Formula, Space group, Case, Theory, Remark, Average volume per atom [Å³/atom], experiment
Sc2TaMn5B2, P4/mbm, -, DFT-r2SCAN, -, 13, -
Ca3Mg5Si8O24, P1, -, DFT-r2SCAN, -, 11, -
Ni2BC, C2/m, (2+2) SL, DFT-r2SCAN, -, 8, -
PbAl2S4, I422, -, optB88-vdW, -, 24, -
Li2HgCdF6, Cm, -, DFT-r2SCAN, -, 11, -
FePuF6, P-1, -, r²SCAN+U, -, 14, -
Y2TaNbO8, P2, -, DFT-PBEsol, -, 12, -
C20H12Cl2N2Pd, P-1, -, r²SCAN+rVV10, -, 11, -
NaGeSb, P63mc, -, MACE-MPA-0 (machine-learned potential), -, 28, -
Mg8Ir2Au, C2/m, -, DFT-r2SCAN, -, 18, -
NdEuCuS3, Pnma, -, DFT-r2SCAN, -, 21, -
Ca2IrO4, Pbca, -, DFT-r2SCAN, -, 13, Ca2IrO4 (P-62m): volume 11.70 Å³/atom (diffraction)
C8H7ClO3, P21, -, r²SCAN+rVV10, -, 10, -
LaCoC2, P41, -, DFT-r2SCAN, -, 13, -
C5Cl3MnO5Sn, P21/c, +2% biaxial strain in the (001) plane, rVV10, -, 20, unstrained C5Cl3MnO5Sn (P21/c): volume 20.69 Å³/atom (diffraction)
Bi2Mn2O3S2, I4/mmm, -, r²SCAN+rVV10, -, 16, -
MgCd2ZnTe4, Amm2, -, DFT-PBEsol, -, 32, -
YIrTe, F-43m, -, r²SCAN+rVV10, -, 23, -
CaNb2S6, P-62m, -, DFT-r2SCAN, -, 24, -
AsTaO4, Cm, -, SevenNet-l3i5 (machine-learned potential), -, 14, -
ZnBe3O4, I-42m, -, DFT-r2SCAN, -, 8, -
BaMgSbF, P4/nmm, -, DFT-r2SCAN, -, 26, -
Zn4HgSeTe4, P1, (001)-plane biaxial strain: +1.6%, DFT-PBEsol, -, 28, -
W2Ni6SiGe3, I4mm, -, MACE-MPA-0 (machine-learned potential), -, 12, -
Mg2MnGa3, R-3m, -, DFT-PBEsol, -, 16, -
Pd12NiSn3, P4/mmm, -, DFT-PBEsol, -, 15, -
HfSi2, P6222, -, PET-OMAD-S (machine-learned potential), -, 16, HfSi2 (Cmcm): volume 16.23 Å³/atom (diffraction)
Cs3Tl3CdCl8, R-3m, -, r²SCAN+rVV10, -, 37, -
NbRu5CoAl5, I-4m2, at 9 GPa, DFT-HSE06, -, 13, -
Ge3Pb5, R3m, -, DFT-HSE06, -, 34, -
MnGa2SbO8, Cmmm, at 10 GPa, PET-OMat-S (machine-learned potential), -, 10, -
NiGe2SeTe2, I4/mmm, -, DFT-r2SCAN, not the ground state; doubtful, 22, -